Simulation summary

formula, symmetry, system, functional, remark, result, measured
orthorhombic BiMg2O6P, Pnma, "Al substituting for Mg, 4c site (0.4, 0.25, 0.19)", r2SCAN with HSE06 band edges, further charges may be stable, number of unpaired electrons per defect of charge +1 0.00; number of unpaired electrons per defect of charge 0 1, -
orthorhombic TaTi2Ge6, C222, -, PBEsol, -, ΔEf -0.5 eV per atom, -
monoclinic MgCl2·2H2O, C2/m, -, r2SCAN+rVV10, -, K0 28 GPa, -
rhombohedral Rh (rhodium metal), R-3m, "(0001) surface plane, 13.1-Å-thick slab", HSE06, -, computed band gap 0.0 eV, "bulk Rh (phase not stated): band gap = 0 eV (a metal, no gap)"
orthorhombic PdCdCsF6, Imma, -, HSE06, -, size of the largest magnetic moment inside any palladium atomic sphere 0.56 μB, -
alpha-Y2Si2O7, P-1, -1% uniaxial strain along [001], B3PW91, -, computed band gap 6.8 eV, -
Au6Ge2Sb, C2/m, -, r2SCAN, -, unscreened free-electron (Drude) plasma energy 6.48 eV; lowest unscreened intraband plasma energy over electric-field directions 6.32 eV; lowest volume plasmon energy Ep 9.79 eV; −Re(ε)/Im(ε) at a wavelength of 633 nm 1.2; solar absorptivity of the opaque material 20 %; luminous transmittance of a 10 nm thick film 17 %, -
ZnSnP2O7, P-1, -, HSE06, -, computed minimum direct band gap 4.56 eV; computed energy gap including spin-orbit interaction 4.45 eV; computed minimum direct band gap with spin-orbit coupling 4.55 eV, -
rutile TiO2, P42/mnm, -, r2SCAN+rVV10, -, net magnetic moment μ 0.0 μB per atom, -
orthorhombic Ga6Fe6Mn, Immm, -, r2SCAN, -, elastic stiffness constant C11 262 GPa; elastic stiffness constant C12 47.1 GPa; elastic stiffness constant C13 104 GPa; elastic stiffness constant C22 277 GPa; elastic stiffness constant C23 44.6 GPa; elastic stiffness constant C33 264 GPa, -
orthorhombic ZnNi2Ba2, Immm, -, r2SCAN, -, spectral position of the reflectivity minimum 480 nm; reflectivity at the dip 48 %, -
monoclinic CuSi2P3, Cc, "(110) surface plane, terminated by P over Si and P, from the bulk band edges", HSE06, -, surface EA 4.7 eV, -
trigonal Bi2PbO6, P-31m, under 7.5 GPa, GLLB-SC, -, electron band mass 0.40 mₑ, -
monoclinic Ni2SrF8, C2, -, r2SCAN+U, -, fully spin-polarised energy range at the top of the valence band 0.43 eV; E_CBM(opposite spin) − E_CBM 1.50 eV, -
Zr2NbVO8F2, Cm, -, HSE06, -, ΔEf -3.2 eV per atom, -
monoclinic Bi2Pd2Ba, P21/m, -, r2SCAN+rVV10, -, K0 72 GPa, -
monoclinic PaSr2Tl3Te6, C2/m, -, r2SCAN+rVV10 shifted to the HSE06 gap, -, real part of the refractive index for E ∥ b at 589 nm 3.19; index of refraction at 3° to the a-axis for a wavelength of 589 nm 3.20; RI at 589 nm (close to the ab-plane normal) 3.40, -
monoclinic Ga4Ag4Mg3, C2/m, -, r2SCAN, -, first-neighbor distance r(Ga–Ga) 2.54 Å; first-neighbor distance r(Ag–Ga) 2.59 Å; first-neighbor distance r(Mg–Ag) 2.97 Å; first-neighbor distance r(Mg–Ga) 3.01 Å, -
tetragonal MgAg2SiS4, I-42m, mobile holes (h⁺), r2SCAN with spin–orbit coupling, -, thermoelectric power at 900 K and a carrier density of 1e+18 cm⁻³ 780 uV/K; thermoelectric power at 900 K and a carrier density of 1e+19 cm⁻³ 582 uV/K; thermoelectric power at 900 K and a carrier density of 1e+20 cm⁻³ 385 uV/K; thermoelectric power at 900 K and a carrier density of 1e+21 cm⁻³ 196 uV/K, -
tetragonal Zn4Ni2Sc, I4/mmm, -, r2SCAN, -, average Bader volume per Sc atom 11.2 Å3; average Bader volume per Ni atom 13.4 Å3; average Bader volume per Zn atom 14.4 Å3, -
SiSSe, P21/c, -1% uniaxial strain along [001], GLLB-SC, doubtful, hole effective mass (harmonic mean over directions) 1.642 mₑ, -
trigonal InHfB, P-3m1, -, r2SCAN, -, density ρ 10.33 g cm⁻³; signed distance to the hull of all other phases (positive above) 90 meV/atom; atomization energy per atom 5.59 eV per atom; N(EF) 0.47 per eV per atom, -
orthorhombic Bi2CaO5, Pbca, -, r2SCAN, -, ΔEf -1.7 eV per atom, -
tetragonal Ga4Ir5W, P4/mmm, -, r2SCAN, -, density of states at the Fermi energy 0.34 per eV per atom, -
Ba4MgAu3, Pmm2, -, r2SCAN, -, ε2^inter(0.5 eV) 57; ε2^inter(0.75 eV) 42; ε2^inter(1 eV) 31; ε2^inter(1.25 eV) 21; ε2^inter(1.5 eV) 13; ε2^inter(2 eV) 6.6, -
cubic PbPo (lead polonide), Fm-3m, -, HSE06, -, computed band gap 0.7 eV, -
SrNbO2N, Ima2, -, r2SCAN, -, E(VB) − E(VB−1) 0.34 eV, -
tetragonal YTaO4 (yttrium tantalate), P4/nbm, -, PBEsol, -, ΔEf -3.3 eV per atom, "YTaO4 (M' monoclinic, P2/c): formation enthalpy = -2067 kJ/mol (powder, 298 K, oxide melt solution calorimetry with literature oxide enthalpies)"
orthorhombic Au3SrBa, Amm2, -, r2SCAN, -, longest Au bond length in the first coordination shell 3.471 Å, -
monoclinic AuAgMg2As2, Pm, -, r2SCAN, -, N(EF) including spin-orbit coupling 0.05 per eV per atom, -
Sr2YCu2FeO7, Ima2, -, r2SCAN+U and HSE06, -, maximum longitudinal piezoelectric coefficient e33* 0.60 C/m²; largest longitudinal piezoelectric charge coefficient 2.9 pC/N; highest piezoelectric d constant for shear deformation 4.7 pC/N; absolute hydrostatic piezoelectric constant dh 0.8 pC/N; maximum g33 over all directions 19.2 mV m/N; largest squared thickness coupling factor 0.9 %, -
hexagonal GeNb3O6, P63/mcm, -, r2SCAN, -, L* (CIELAB colour) 61; a* 0.00; b* -7; chroma C* 7, -